Simulation summary

1. Cl₆NbTl₂ in I4/mmm: r²SCAN+rVV10 largest spin moment within a sphere 0.61 μB
2. FeNbSe2 in P21/c: r²SCAN+rVV10 largest spin moment within a sphere 2.54 μB, best other order less best altermagnet -116 meV per magnetic atom
3. CoInRh₂Sc₄ in R3̄m: DFT-r2SCAN largest spin moment within a sphere 1.51 μB
4. CaFe₃O₅ in Cmcm: r²SCAN+U largest spin moment within a sphere 3.87 μB, best other order less best altermagnet -5.3 meV per magnetic atom [experiment: ordered moment = 3.792 μB (for Fe, 5 K, neutron powder diffraction)]
5. Na₃ScTe₆U₂ in C2/m: r²SCAN+rVV10 largest spin moment within a sphere 2.75 μB
6. NiY₅ in C2/m: DFT-r2SCAN largest spin moment within a sphere 0.44 μB
7. HfMnO₁₂S₃ in R3c: r²SCAN+U largest spin moment within a sphere 4.28 μB, mean spin splitting in the top 1 eV of filled states 0.001 eV, mean spin splitting in the bottom 1 eV of empty states 0.003 eV, best other order less best altermagnet 1.0 meV per magnetic atom
8. Mg₄Sc₅ in I4/mmm: DFT-r2SCAN largest spin moment within a sphere 0.61 μB
9. Cu₄La₇O₂₄Sn₄Sr in Pm: DFT-r2SCAN largest spin moment within a sphere 0.58 μB, mean spin splitting in the top 1 eV of filled states 0.008 eV, mean spin splitting in the bottom 1 eV of empty states 0.008 eV, largest spin polarisation of a current 6 %, best other order less best altermagnet 0.6 meV per magnetic atom
10. BCrMn in C2/c: DFT-r2SCAN largest spin moment within a sphere 1.95 μB, mean spin splitting in the top 1 eV of filled states 0.155 eV, mean spin splitting in the bottom 1 eV of empty states 0.17 eV, largest spin polarisation of a current 15 %
11. KCu3Cl6 in C2/m: r²SCAN+U largest spin moment within a sphere 0.42 μB
12. AgCl₅MnTl₂ in Cmc2₁: r²SCAN+U+rVV10 largest spin moment within a sphere 4.51 μB, best other order less best altermagnet -0.3 meV per magnetic atom
13. F₆NbRb₂ in P3̄m1: DFT-r2SCAN largest spin moment within a sphere 0.48 μB
14. Al₂Co₃Hf in P4/mmm: DFT-r2SCAN largest spin moment within a sphere 1.06 μB
15. AlInTi₂ in Pmmn: DFT-r2SCAN largest spin moment within a sphere 0.80 μB, best other order less best altermagnet -6.9 meV per magnetic atom
16. Ba₂CuO₇Si₂ in C2/c: r²SCAN+U largest spin moment within a sphere 0.73 μB
17. A15 vanadium-gallium: DFT-r2SCAN largest spin moment within a sphere 1.19 μB
18. Cr₂F₁₁RbSr₂ in I4/mmm: r²SCAN+U largest spin moment within a sphere 2.37 μB
19. Fe2SnBr8 in C2/m: r²SCAN+U+rVV10 largest spin moment within a sphere 3.84 μB
20. Cu2NiSiO5 in C2/m: r²SCAN+U largest spin moment within a sphere 1.71 μB
21. BiIn₂Se₄ in I4/m: r²SCAN+rVV10 largest spin moment within a sphere 0.37 μB